Crystal, Space group, Method, Remark, Result, measured
Ni2TiSn, Fm-3m, r2SCAN+rVV10, -, mean atomic volume 13.8 Å³/atom, volume 14.11 Å³/atom (diffraction)
SrBi4Si3O13, P63, r2SCAN, -, total (electronic + ionic) dielectric constant 25.0, -
CaPdF4, "I-4m2, tetragonal", r2SCAN, -, effective mass of electrons in the (001) plane 1.6 m_0; effective mass of electrons along the crystallographic c axis 8.4 m_0, -
KPtF3, "Pm-3m, cubic", PET-MAD-S 1.6 (machine-learned potential), without LO-TO splitting, highest optical phonon frequency at Γ 454 cm-1, -